DFT results

TiZrSi2 [Pmc2_1, orthorhombic]
functional: r²SCAN+rVV10
mean atomic volume: 16.2 Å³/atom

Zn3Pt4Nb [P4/mmm, tetragonal]
functional: DFT (r2SCAN)
mean atomic volume: 14.7 Å³/atom

wurtzite BAs [P63mc]
functional: DFT (r2SCAN)
mean atomic volume: 13.7 Å³/atom
measured: BAs (F-43m): volume 13.63 Å³/atom (diffraction)

Ga3AlAs2Bi2 [Pmm2, orthorhombic]
functional: PET-OMat-S (machine-learned potential)
mean atomic volume: 28.5 Å³/atom

AgAl3As2Se2 [P-4m2]
functional: N12-SX
mean atomic volume: 23.7 Å³/atom

Tl2SeCl4Br2 [I4/mmm, tetragonal]
functional: PET-OMat-S (machine-learned potential)
mean atomic volume: 30.5 Å³/atom

NbRu5CoAl5 [I-4m2], at 9 GPa
functional: hybrid DFT (HSE06)
mean atomic volume: 12.8 Å³/atom

LiSrLaTeO6 [Pc]
functional: DFT (r2SCAN)
mean atomic volume: 12.6 Å³/atom